Computed values

DFT (r2SCAN) predicts that hP16-WB3 (P63/mmc) has a mean atomic volume of 9.2 Å^3/atom. When Pt2Si (I4/mmm) is measured, the resistivity is 35.2 μΩ cm (film, 295 K, four-point probe). DFT (r2SCAN) gives the platinum silicide Pt2Si (I4/mmm) (external pressure of 1.5 GPa) a lowest optical phonon frequency at Γ (imaginary shown as negative) of 138.9 1/cm, an e-ph resistivity at 300 K (I ∥ ab) of 4.564 μΩ cm, a phonon resistivity ρ_ph parallel to c at T = 300 K of 3.475 μΩ cm, a λ of 0.265 and an electron mean free path λ (300 K) of 36.59 nm.